{"compound": "Tb4InSe3", "space_group": "I4/mmm", "method": "r²SCAN+rVV10", "remark": "4f moments left out", "net magnetic moment μ [Bohr magnetons per atom]": 0.00}
{"compound": "SrPdAl", "space_group": "P4/nmm", "method": "DFT (r2SCAN)", "Fermi-level DOS projected onto Sr 4d orbitals (per eV per Sr atom)": 0.64, "Fermi-level DOS projected onto Pd 4d orbitals (per eV per Pd atom)": 0.20, "Fermi-level DOS projected onto Al 3p orbitals (per eV per Al atom)": 0.62}
{"compound": "VCr2Pt8", "space_group": "Immm", "system": "(001) slab, thickness t = 5.8 Å", "method": "r²SCAN+rVV10", "remark": "doubtful: it includes the strain energy of another functional's geometry", "specific surface energy [J/m2]": 2.37}
{"compound": "Cs2TeO4", "space_group": "Pnma", "method": "DFT (r2SCAN)", "theoretical E_g [eV]": 3.75}
{"compound": "C4H6AgN3", "space_group": "I-42d", "system": "Si replacing N, Wyck. 16e, frac. coords [0.12, 0.72, 0.23]", "method": "hybrid DFT (HSE06)", "(+/0) level relative to the valence band maximum [eV]": 0.31, "(+/0) level's depth below the conduction band minimum [eV]": 3.96, "(0/-) level relative to the valence band maximum [eV]": 1.99, "(0/-) level's depth below the conduction band minimum [eV]": 2.28}
{"compound": "FePd2Au", "space_group": "P4/mmm", "method": "r²SCAN + SOC", "orbital moment of Pd for a-axis magnetisation [Bohr magnetons]": 0.028}
{"compound": "Zr9S2", "space_group": "I4_1/amd", "method": "DFT (r2SCAN)", "unscreened plasma frequency [eV]": 1.27, "RMS Fermi velocity [×10⁵ m/s]": 1.19, "product of electrical resistivity ρ and carrier mean free path λ [×10⁻¹⁶ Ω m²]": 39.3, "lowest Drude plasma frequency [eV]": 1.25, "ħω_p (max) [eV]": 1.31, "resistivity × MFP along the best axis [×10⁻¹⁶ Ω m²]": 37.3}
{"compound": "Th3OsTe2", "space_group": "C2/m", "system": "(10-1) slab", "method": "DFT (r2SCAN)", "specific surface energy [J/m2]": 0.80}
{"compound": "rock-salt MgS", "space_group": "Fm-3m", "system": "Ag replacing Mg", "method": "r²SCAN, against HSE06's band edges", "acceptor charge transition level referenced to the VBM [eV]": 1.34, "depth ΔE of the deepest defect level from the closer of E_c and E_v [eV]": 1.34, "defect-related photoluminescence (PL) peak energy [eV]": 1.87, "defect capture barrier E_b (classical) [eV]": 1.46}
{"compound": "PrAuSn", "space_group": "P6_3mc", "system": "conduction-band electrons", "method": "r²SCAN + SOC", "remark": "The undoped crystal's own electrons and holes change the coefficient by 10 μV/K or more up to 10²¹ per cm³ at 300 K, up to 10²¹ at 600 K and up to 10²¹ at 900 K, and the second set's often at heavier doping and lower temperature too. Those values hang on the overlap, and on giving electrons and holes the same relaxation time. r2SCAN can close a real gap. In the DFT code and without spin-orbit coupling, HSE06 gives these bands no gap", "Seebeck coefficient α for a doping density of 1e+18/cm³ at 600 K [uV/K]": -20, "Seebeck coefficient α for a doping density of 1e+19/cm³ at 600 K [uV/K]": -20, "Seebeck coefficient α for a doping density of 1e+20/cm³ at 600 K [uV/K]": -28, "Seebeck coefficient α for a doping density of 1e+21/cm³ at 600 K [uV/K]": -57}
{"compound": "RbLiO", "space_group": "F-43m", "method": "DFT-PBEsol", "n(193 nm)": 1.646, "extinction coefficient κ (λ = 193 nm)": 0.970, "orientationally averaged refractive index in the long-wavelength limit": 1.887, "birefringence (n_e − n_o)": 0.000}
{"compound": "CoNi3", "space_group": "I4/mmm", "method": "DFT (r2SCAN)", "net magnetic moment μ [Bohr magnetons per atom]": 0.99, "measured": "CoNi3 (alloy, Fm-3m): saturation moment per atom = 0.9625 μB (magnetic induction)"}